{"compound": "La8GeAs3Se4", "space_group": "R-3m, No. 166", "method": "r²SCAN", "energy of the highest-frequency phonon mode [meV]": 22}
{"compound": "CuSnCl6", "space_group": "R-3, No. 148", "method": "rev-vdW-DF2+SOC", "electronic density of states near the Fermi level (within about 0.2 eV) [states/eV per atom]": 0.638, "maximum spin magnetic moment on a single atom [μB]": 0.468, "maximum on-site orbital magnetic moment (absolute value) [μB]": 0.061}
{"compound": "Ca6HfO8", "space_group": "Fm-3m, No. 225", "method": "r²SCAN", "bulk modulus [GPa]": 109}
{"compound": "Mg14NiMnO16", "space_group": "Pmmm, No. 47", "system": "at 600 kelvin", "method": "r2SCAN+U", "single-grain lattice thermal conductivity κl (a axis, 100 nm grain) [W m⁻¹ K⁻¹]": 8.4, "grain-interior phonon thermal conductivity parallel to b at 100 nm grain size [W m⁻¹ K⁻¹]": 8.2, "lattice contribution to the thermal conductivity along c within one grain of size 100 nm [W m⁻¹ K⁻¹]": 7.4}
{"compound": "CsWCl6", "space_group": "R-3", "method": "r2SCAN+U+rVV10", "minimum tungsten–chlorine bond distance d_min [Å]": 2.34, "minimum cesium–chlorine bond distance d_min [Å]": 3.60}
{"compound": "TiTa2Ir9", "space_group": "P4/mmm, No. 123", "method": "r²SCAN", "ratio of absorption cross-section to particle volume for a small sphere suspended in water at wavelengths of 400 to 700 nm [μm²/μm³]": 5.7, "ratio of absorption cross-section to particle volume for a small sphere suspended in water at wavelengths of 700 to 1350 nm [μm²/μm³]": 3.8}
{"compound": "SrCdInCl5", "space_group": "C2/c, No. 15", "method": "r2SCAN+rVV10", "ΔE_hull [meV atom⁻¹]": 102, "cohesive energy of the solid [eV/atom]": 3.35, "volumetric mass density [g/cm^3]": 3.24}
{"compound": "AgAlGe2O6", "space_group": "C2/c, No. 15", "system": "point defect Mn_{Al}", "method": "r2SCAN with HSE06 band edges", "remark": "further charges may be stable", "unpaired electron number in the q = +1 state": 3, "unpaired electron number in the q = 0 state": 4, "unpaired electron number in the q = -1 state": 5}
{"compound": "GdRuSi", "space_group": "P4/nmm, No. 129", "method": "r²SCAN", "average volume per atom [Å3/atom]": 19.6, "lab value": "volume 19.11 Å³/atom (diffraction)"}
{"compound": "PoS2", "space_group": "C2/m", "method": "r2SCAN+rVV10", "effective hole mass parallel to b [mₑ]": 0.23, "hole mass 12° off the c-axis [mₑ]": 0.30, "hole eff. mass (12° from bc-plane normal) [mₑ]": 0.99}
{"compound": "Ca2FeWO6", "space_group": "P1", "method": "r2SCAN+U", "electron effective mass in a direction tilted 3 degrees from the c axis [mₑ]": 1.6, "electron effective mass at 13° from the a axis [mₑ]": 7.0, "electron effective mass at 13° from the normal to the ac plane [mₑ]": 18}
{"compound": "Fd-3m Bi2Ru2O7(111) on R-3m Bi2Te2Se(0001)", "method": "r2SCAN+rVV10", "smallest cross-interface atomic separation [Å]": 3.02}